DFT results

formula; symmetry; case; method; remark; result; lab value
YbSiN2; P21/c; -; r²SCAN shifted to the HSE06 gap; -; "n∞ 2.34; high-frequency dielectric constant 5.48; refractive index at a wavelength of 589 nm 2.50; optical birefringence (λ → ∞) 0.043; birefringence value (Δn) at λ = 589 nm 0.065; Vd 8.3"; -
CrBr2; P42/mnm; (001) surface, 5.6 Å film; DFT (r2SCAN); -; surface energy σ 0.54 J/m2; -
monoclinic Sr2(CN2)Cl2; #12; Li substitutional on Sr (Li_{Sr}); r²SCAN with HSE06 band edges; further charges may be stable; "acceptor level (0/-1) above Ev 1.45 eV; acceptor level (0/-1) below Ec 4.01 eV"; -
triclinic Na2BSO4F3; #2; -; DFT (r2SCAN); -; "F 2p orbital occupancy per atom 5.6; band center ε_2p − E_VBM of occupied F states -3.91 eV"; -
AgPb2ClBr4; C2/m; Sn substituting for Pb, 1 in 6; LAK; doubtful: it includes the strain energy of another functional's geometry; ΔE_sub 0.97 eV; -
tetragonal Zr3Ni4Bi4; #121; -; DFT (r2SCAN); -; "energy above the convex hull 0.0 meV per atom; cohesive energy Ec 4.52 eV per atom; calculated density 9.48 g cm⁻³; spin-orbit-corrected formation energy per atom -0.399 eV per atom"; -
P63/mmc Ti2AlC(0001) on Pa-3 SrN2O6(111); -; -; r²SCAN+rVV10 with HSE06 band edges; this method failed a lab check: a barrier's change between two metals on one substrate; "Schottky barrier to the conduction band 1.45 eV; Schottky barrier to the valence band 4.33 eV"; -
triclinic ordered Hf0.25Ti0.75O2; #2; calculated at 300 K; DFT (r2SCAN); -; "κL,a 3.9 W/mK; lattice thermal conductivity κl in the b direction 3.7 W/mK; lattice thermal conductivity κl in the c direction 3.9 W/mK"; -
monoclinic Li7Be4Mo9Si14N36; #8; -; r²SCAN+rVV10; -; bulk modulus B 163 GPa; -
tetragonal PrNi2B2C; #139; -; phonons alone in r²SCAN, at 300 K; -; "electron mean free path λ at 300 K (r2SCAN, with any SOC correction) 7.9 nm; resistivity due to electron-phonon scattering at 300 K 16.40 uOhm cm"; resistivity = 33 μΩ cm (single crystal, in the basal plane, 295 K, dc four-probe)
hexagonal BaGa3; #194; -; DFT (r2SCAN); -; enthalpy of formation -0.43 eV per atom; -
monoclinic MgGa2I8; #12; -; r²SCAN+rVV10; -; energy spacing of the two uppermost valence bands 0.00 eV; -
VCr; Imma; -; DFT (r2SCAN); -; "V-3d N(EF) per eV per V atom 1.00; Cr-3d N(EF) per eV per Cr atom 0.54"; -
Gd2Be2GeO7; P-421m; -; DFT (r2SCAN); -; Weiss temperature -4.8 K; Curie-Weiss temperature = -3.05 K (from a fit between 20 and 300 K, by magnetic susceptibility, on a powder)
Ca3Rh4Ge4; Immm; -; DFT (r2SCAN); -; "average Bader charge of Ca 1.43 e; average Bader charge of Rh -0.85 e; average Bader charge of Ge -0.22 e"; -
hexagonal barium dibromide; -; -; r²SCAN+rVV10; -; "root-mean-square displacement of Ba along one axis at 298 K 0.129 angstrom; root-mean-square displacement of Br along one axis at 298 K 0.138 angstrom"; -
monoclinic C14H24CoN2O15As4; #15; in the unit cell of C14H24CoN2O15P4; SCAN0; doubtful: the run may have ended in a false, metastable or unconverged electronic or spin state; net magnetization 0.02 Bohr magnetons per atom; -
La3MgC4; C2/m; -; DFT (r2SCAN); -; "La 5d orbital occupancy per atom 2.2; La 5d-band center vs. EF (occupied states) -2.48 eV; La 4f orbital occupancy per atom 0.2; La 4f-band center vs. EF (occupied states) -2.04 eV; C 2p orbital occupancy per atom 3.1; C 2p-band center vs. EF (occupied states) -4.34 eV"; -
orthorhombic Ge3Pb2C3; #42; -; DFT-LDA; -; average DOS within approximately ±0.2 eV of the Fermi level 0.035 states/eV per atom; -
LaCo2B2; I4/mmm; at 6 GPa; CHGNet 0.3.0 (machine-learned potential); -; volume per atom 12.4 Å^3/atom; -
LiV2O6H; C2/c; -; DFT (r2SCAN); -; "avg. Bader vol. (Li) 3.2 Å^3; avg. Bader vol. (V) 7.4 Å^3; avg. Bader vol. (O) 16.7 Å^3; avg. Bader vol. (H) 1.2 Å^3"; -
MgGa4Al3; Pmma; -; DFT (r2SCAN); -; "reflectance at 450 nm 92 %; reflectance at 550 nm 92 %; reflectance at 633 nm 91 %; reflectance at 650 nm 91 %"; -
hexagonal MoCrP2; #194; -; DFT (r2SCAN); -; "slope of ln(magnetic moment) vs. ln(volume) 1.95; bulk modulus 133 GPa"; -
La2O3(110) (Ia-3) deposited on GaP(110) (F-43m); -; -; r²SCAN+rVV10 with HSE06 band edges; -; "valence band offset (La2O3 relative to GaP) -2.54 eV; conduction band offset (La2O3 relative to GaP) 0.158 eV"; -
monoclinic lutetium orthoniobate; #13; -; DFT (r2SCAN); -; "lowest optical-branch frequency at the BZ center (negative for an imaginary mode) 111.6 cm^-1; average high-frequency dielectric constant 4.693; static refractive index n(0) averaged over directions 2.166"; -
monoclinic ordered Sc0.25Ga0.25Al0.5N; #8; -; DFT-LDA; -; CBM effective mass 0.30 m₀; -
triclinic (NO2)Zr6(SO4)5F15; #1; -; DFT (r2SCAN); -; calculated band-gap energy 2.77 eV; -
hexagonal BaGeSb; #187; -; r²SCAN+rVV10; -; electronic density of states N(EF) with SO coupling 0.43 per eV per atom; -
HfV2SSe5; P3m1; -; DFT-LDA; doubtful: it includes the strain energy of another functional's geometry; enthalpy of formation -0.91 eV per atom; -
monoclinic Sc2NiPdBi2; #6; -; DFT (r2SCAN); -; volume per atom 21.3 Å^3/atom; -
triclinic (NO)(IF5)(NO3); #2; -; r²SCAN + spin-orbit coupling; -; "valence-band spin-splitting energy 0.00 meV; valence-band spin-splitting coefficient α 0.00 eV Å; conduction-band spin splitting 0.00 meV; SOC-induced spin-splitting parameter α (conduction band) 0.00 eV Å"; -
Ir2TaGa; I4/mmm; -; DFT (r2SCAN); -; volume per atom 15.0 Å^3/atom; -